{"compound": "SrCrFeP2", "space_group": "I-4m2", "method": "HSE06", "calculated band gap in one spin channel [eV]": 1.44}
{"compound": "ordered Sn0.8Si0.2C", "space_group": "R3m, rhombohedral", "method": "r2SCAN+rVV10", "mass per unit volume [g/cc]": 5.744, "average nearest-neighbour interatomic distance [Å]": 2.026, "unit-cell edge length a [Å]": 3.304, "cell length c [Å]": 51.65, "first-shell ⟨d⟩ at the Sn site [Å]": 2.147}
{"compound": "Ba2Ir2BGe2", "space_group": "C2/m, monoclinic", "system": "B_Ir^{0}, 28-atom cell, from the pure elements", "method": "PBEsol", "formation enthalpy [eV]": 2.10}
{"compound": "PdAsSe", "space_group": "P213, cubic", "system": "(110) surface plane, terminated by Se over Pd2AsSe", "method": "r²SCAN", "surface relaxation Δz of the outer Se atoms (relative to the slab center, outward positive) [Å]": 0.00}
{"compound": "GaSn2Bi", "space_group": "R3m, rhombohedral", "method": "r2SCAN+rVV10", "heat of formation [eV atom⁻¹]": 0.02}
{"compound": "KAuO2(011) deposited on BiF3(010)", "method": "r2SCAN+rVV10", "ideal work of separation [J/m^2]": 0.67, "minimum interfacial distance [Å]": 2.37, "interface dipole [eV]": -1.52}
{"compound": "arsenic selenide", "space_group": "C2/m, monoclinic", "system": "O_Se, site 4i at 0.27 0 0.33", "method": "r2SCAN+rVV10 with HSE06 band edges", "ZPL energy for electron capture by the -1 charge state [eV]": 0.75, "mean phonon energy of the q → q − 1 electron-capture transition with q = -1 [meV]": 15, "classical electron capture barrier for charge state -1 [eV]": 0.08}
{"compound": "Mg4SiGe3P2As6", "space_group": "P1", "system": "-1.5% uniaxial strain along [001]", "method": "r²SCAN", "unit-cell edge length a [Å]": 6.872, "lattice parameter b [Å]": 6.911, "cell length c [Å]": 8.213, "mass per unit volume [g/cc]": 3.776, "average nearest-neighbour interatomic distance [Å]": 2.398, "shortest As–neighbor distance in the first coordination shell [Å]": 2.359}
{"compound": "K3Sr2BiO6", "space_group": "C2/m, monoclinic", "method": "r²SCAN", "E(VB) − E(VB−1) [eV]": 0.00}
{"compound": "VPd6Te", "space_group": "P4/mmm, tetragonal", "method": "r²SCAN", "electric field gradient V_zz at V [×10²¹ V/m²]": -2.80, "η_Q(V)": 0.00, "V NQCC (absolute value) [MHz]": 3.52, "highest ν_NQR(V) [MHz]": 0.755, "electric field gradient V_zz at Te [×10²¹ V/m²]": 7.84, "η_Q(Te)": 0.00}
{"compound": "FeSi-type rhenium monosilicide", "method": "r2SCAN, corrected for spin-orbit coupling", "heat of formation [eV atom⁻¹]": -0.25, "measured": "formation enthalpy = -52.7 kJ/mol (cubic, 298 K, uncertainty 20.9 kJ/mol)"}
{"compound": "RbBiGeSe3", "space_group": "P21/m, monoclinic", "method": "r2SCAN+rVV10", "heat of formation [eV atom⁻¹]": -0.67}
{"compound": "Ti6Nb5Pd", "space_group": "Immm, orthorhombic", "method": "r²SCAN", "heat of formation [eV atom⁻¹]": -0.04}
{"compound": "NpSnF6", "space_group": "Fm-3m, cubic", "method": "r2SCAN shifted to the HSE06 gap", "photon energy at which the direct absorption coefficient reaches 10 μm⁻¹ [eV]": 4.55, "direct absorption coefficient at 589 nm [per μm]": 0.00, "η_max of an ideal 0.5 μm thick solar cell (direct transitions only) [%]": 0.0}
{"compound": "YCuAuGe2", "space_group": "I-4m2", "method": "r²SCAN", "unscreened plasma frequency [eV]": 4.57, "root mean square (RMS) electron velocity on the Fermi surface [×10⁵ m/s]": 8.58, "product of electrical resistivity ρ and carrier mean free path λ [×10⁻¹⁶ Ω m²]": 20.8, "minimum plasma frequency [eV]": 4.10, "maximum plasma frequency [eV]": 4.79, "ρλ product along the best axis [×10⁻¹⁶ Ω m²]": 20.1}
{"compound": "KH2PO3S", "space_group": "Cm", "method": "r²SCAN", "cell volume per atom [Å³ per atom]": 14.3, "measured": "volume = 14.40 Å³/atom (293 K, diffraction)"}
{"compound": "Heusler Ru2FeSi", "method": "PBEsol", "minority-spin electron-phonon coupling constant λ": 0.13, "transport EPC parameter in the minority spin channel": 0.14}
{"compound": "BaF2(110) deposited on CuGaSe2(110)", "method": "r2SCAN+rVV10", "ideal work of separation [J/m^2]": 0.442, "minimum interfacial distance [Å]": 1.83, "interface dipole [eV]": -1.62}
{"compound": "Cs2MnGaH6", "space_group": "P-3m1", "method": "r2SCAN + spin-orbit coupling", "valence-band spin splitting Δ_v [meV]": 0.00, "spin-splitting coefficient α_VB [eV Å]": 0.00, "spin splitting of the conduction band [meV]": 0.00, "conduction band spin splitting parameter α_c [eV Å]": 0.00}
{"compound": "YUO4", "space_group": "R-3m, rhombohedral", "method": "r2SCAN+U", "in-plane (ab) hole effective mass [mₑ]": 4.0}
{"compound": "EuGe2-type calcium disilicide", "space_group": "P-3m1, trigonal", "method": "r2SCAN + spin-orbit coupling", "remark": "The undoped crystal's own electrons and holes change the coefficient by 10 μV/K or more up to 10²¹ per cm³ at 300 K, up to 10²¹ at 600 K and up to 10²¹ at 900 K, and the second set's often at heavier doping and lower temperature too. Those values, of which some even have their sign reversed, hang on the overlap, and on giving electrons and holes the same relaxation time. r2SCAN can close a real gap", "undoped electrical conductivity over relaxation time along the a axis at 300 K [×10¹⁸ per Ω m s]": 210, "undoped electrical conductivity over relaxation time along the a axis at 600 K [×10¹⁸ per Ω m s]": 220, "undoped electrical conductivity over relaxation time along the a axis at 900 K [×10¹⁸ per Ω m s]": 220, "intrinsic c-axis conductivity per unit relaxation time (σ_c/τ) at T = 300 K [×10¹⁸ per Ω m s]": 120, "intrinsic c-axis conductivity per unit relaxation time (σ_c/τ) at T = 600 K [×10¹⁸ per Ω m s]": 120, "intrinsic c-axis conductivity per unit relaxation time (σ_c/τ) at T = 900 K [×10¹⁸ per Ω m s]": 120}
{"compound": "KBiS2(10-14)/NaI(110) heterostructure", "method": "r2SCAN+rVV10 with HSE06 band edges", "E_v(KBiS2) - E_v(NaI) [eV]": 0.181, "E_c(KBiS2) - E_c(NaI) [eV]": -2.59}
{"compound": "SrSc2In3", "space_group": "P4/mmm", "method": "r²SCAN", "reflectivity for light of wavelength 450 nm [%]": 48, "reflectivity for light of wavelength 550 nm [%]": 56, "reflectivity for light of wavelength 633 nm [%]": 56, "reflectivity for light of wavelength 650 nm [%]": 56}
{"compound": "TaCuAl4", "space_group": "P4/mmm, tetragonal", "method": "r2SCAN+SOC", "cell volume per atom [Å³ per atom]": 17.8}